DFT results

rVV10 gives Ta2Te (space group P4/nmm) (remark: without LO-TO splitting) a highest optical phonon frequency at Γ of 176 cm^-1.
DFT-r2SCAN predicts that cubic LuNi4In (space group F-43m) (remark: without LO-TO splitting) has a highest optical phonon frequency at Γ of 313 cm^-1.
DFT-PBEsol gives La6MoS12 (space group R-3) (remark: without LO-TO splitting) a highest optical phonon frequency at Γ of 367 cm^-1.
DFT-r2SCAN gives monoclinic Ag3ZrF7 (space group Cm) (remark: without LO-TO splitting) a highest optical phonon frequency at Γ of 546 cm^-1.
DFT-r2SCAN gives rhombohedral Ba7Pd(BO3)6 (space group R-3) (remark: without LO-TO splitting) a highest optical phonon frequency at Γ of 1322 cm^-1.
DFT-PBEsol predicts that hexagonal CuCNS (space group P6_3mc) ((10-10) biaxial strain, ε = -1%) (remark: without LO-TO splitting) has a highest optical phonon frequency at Γ of 2180 cm^-1. Experimentally, unstrained CuCNS (3-layer polytype, R3m) has a highest zone-centre phonon of 2173 cm⁻¹ (powder, Raman).
DFT-r2SCAN predicts that tetragonal ordered Pd3AuMg1.5Cd0.5 (space group I4mm) (remark: without LO-TO splitting) has a highest optical phonon frequency at Γ of 279 cm^-1.
vdW-DF predicts that CoAuSn2 (space group P-3m1) (remark: without LO-TO splitting) has a highest optical phonon frequency at Γ of 179 cm^-1.
r2SCAN+rVV10 predicts that IrMnTe4 (space group P2/m) (remark: without LO-TO splitting) has a highest optical phonon frequency at Γ of 228 cm^-1.
DFT-r2SCAN gives monoclinic Ba2MgIn3 (space group Cm) ((001) biaxial strain, ε = -0.75%) (remark: without LO-TO splitting) a highest optical phonon frequency at Γ of 217 cm^-1.
DFT-PBEsol predicts that tetragonal Ca4AsSbO (space group I4mm) (remark: without LO-TO splitting) has a highest optical phonon frequency at Γ of 377 cm^-1.
r2SCAN+D3(BJ) predicts that trigonal ZrAs2O6F2 (space group P-3m1) (under 6 GPa) (remark: without LO-TO splitting) has a highest optical phonon frequency at Γ of 1043 cm^-1.
PET-OMat-S+D3(BJ) (machine-learned potential) predicts that monoclinic tetrafluorobenzene (space group P2_1/c) (under 4 GPa) (remark: without LO-TO splitting) has a highest optical phonon frequency at Γ of 3256 cm^-1.
EAM (force field) gives ZrPt5 (space group Cmmm) (remark: without LO-TO splitting) a highest optical phonon frequency at Γ of 185 cm^-1.
DFT-r2SCAN predicts that monoclinic SrGa2As2 (space group P2/m) (remark: without LO-TO splitting) has a highest optical phonon frequency at Γ of 283 cm^-1.
DFT-PBEsol gives trigonal HfNb3CN3 (space group P3m1) (remark: without LO-TO splitting) a highest optical phonon frequency at Γ of 702 cm^-1.
DFT-PBEsol predicts that monoclinic ordered PbMg0.5Zn0.5Te2 (space group Pm) (remark: without LO-TO splitting) has a highest optical phonon frequency at Γ of 266 cm^-1.
DFT-PBEsol predicts that monoclinic ordered K0.5Rb0.5TlO (space group Cm) (remark: without LO-TO splitting) has a highest optical phonon frequency at Γ of 357 cm^-1.
Stillinger-Weber (force field) gives rhombohedral ordered CdS0.8Se0.2 (space group R3m) (under 6 GPa) (remark: without LO-TO splitting) a highest optical phonon frequency at Γ of 407 cm^-1.
DFT-HSE06 gives Al2GaB2P5 (space group Cm) (remark: without LO-TO splitting) a highest optical phonon frequency at Γ of 708 cm^-1.
DFT-HSE06 predicts that L12 ZrPt3 (space group Pm-3m) (+1.5% (001) biaxial strain, out-of-plane dimension fixed) (remark: without LO-TO splitting) has a highest optical phonon frequency at Γ of 158 cm^-1.
DFT-r2SCAN predicts that GdBiO3 (space group R-3) (remark: without LO-TO splitting) has a highest optical phonon frequency at Γ of 567 cm^-1.
DFT-r2SCAN gives Sc2SbAsO6 (space group R3m) (-0.8% biaxial strain in the (10-10) plane) (remark: without LO-TO splitting) a highest optical phonon frequency at Γ of 766 cm^-1.
r2SCAN+rVV10 gives tetragonal BiIn2Te4 (space group I4/m) (remark: without LO-TO splitting) a highest optical phonon frequency at Γ of 193 cm^-1.